Calculated properties

- AgCd2AlS4 [I-42m]: DFT-r2SCAN rigidity modulus 19 GPa, tensile modulus 52 GPa
- In4(P2S6)3 [P21/c]: HSE06+D3 V/N 21.4 Å^3/atom; vs experiment: volume 22.39 Å³/atom (diffraction)
- Y6SbTe3S2 [C2/m]: r2SCAN+rVV10 number of 4d electrons per yttrium atom in filled states 2.2, number of 5s electrons per antimony atom in filled states 1.4, mean energy of the filled antimony 5s states measured from the Fermi level -10.17 eV, number of 5p electrons per antimony atom in filled states 3.8, mean energy of the filled antimony 5p states measured from the Fermi level -3.15 eV, number of 5s electrons per tellurium atom in filled states 1.6
- AgMgGaF6 [P-31c]: DFT-HSE06 theoretical band-gap energy 4.56 eV
- C8H16Br4S4Sn [Cmcm]: r2SCAN+rVV10 conduction-band effective mass 1.30 m₀
- AuSb2 [P-3m1]: r2SCAN+rVV10 hyperbolic bandwidth 0.00 eV, average interband contribution to Im(ε) in the 800–2500 nm range 57
- TiNb2Ga2 [P4/mbm]: DFT-r2SCAN real permittivity ε′ at 633 nm 3.9, imaginary part of the dielectric function at 633 nm 18
- Rh, start: r²SCAN: G0W0@r2SCAN G0W0 quasiparticle lifetime of electrons 2 eV above the Fermi level 3.4 fs, hot-electron inelastic mean free path at 2 eV calculated with G0W0 4.8 nm, quasihole lifetime at 2 eV from one-shot GW 2.9 fs, hole IMFP at 2 eV (G0W0) 1.7 nm, hot-electron inelastic mean free path at 5 eV calculated with G0W0 2.4 nm
- Li6ZnO4 [P42/nmc]: DFT-r2SCAN theoretical minimum direct band gap 4.34 eV
- Zr2ZnSi [P21/m]: DFT-r2SCAN mean Zr Bader volume 15.9 Å^3, mean Zn Bader volume 19.4 Å^3, mean Si Bader volume 22.4 Å^3
- R-Nb2O5, Cr incorporated on the Nb sublattice (CrNb): DFT-HSE06 zero-phonon energy for hole capture at a centre of charge -1 1.95 eV, Franck-Condon shift dFC for capture of a hole by a center of charge -1 1.01 eV, average vibrational quantum for hole capture by a center of charge -1 86 meV, lower-bound estimate of the Huang–Rhys parameter S for hole trapping in charge state -1 11.8, classical nonradiative hole-trapping barrier (defect charge -1 before capture) 0.22 eV, Eem (radiative h⁺ capture, initial charge -1) 0.94 eV
- ZrMn2O6 [P-31m]: PBEsol+DMFT (remark: not the ground state) maximum long-time d-shell magnetic moment in the paramagnetic phase 2.922 Bohr magnetons, largest equal-time local magnetic moment of any d shell 3.124 Bohr magnetons
- TiV2W [P4/mmm]: DFT-r2SCAN reflectance at 450 nm 50 %, reflectance at 550 nm 51 %, reflectance at 633 nm 54 %, reflectance at 650 nm 55 %
- zincblende BeS [F-43m]: HSE06+BSE binding energy of the first direct exciton 0.413 eV, EX (lowest bright state) 6.365 eV, refractive index n at 589 nm with electron-hole interaction 2.454
- NaZnHP2O7 [P-1], for T = 300 K: DFT-r2SCAN frequency below which phonons contribute 50% of κL 56 1/cm, frequency below which phonons contribute 90% of κL 244 1/cm
- La2RhPt4Ga3 [P-4m2]: DFT-r2SCAN principal EFG component Vzz at the La site 4.21 ×10²¹ V/m², magnitude of the La quadrupole coupling constant 21.0 MHz, maximum lanthanum nuclear quadrupole resonance (NQR) frequency 4.46 MHz, principal EFG component Vzz at the Rh site -4.72 ×10²¹ V/m², (Vxx − Vyy)/Vzz at the Rh site 0.00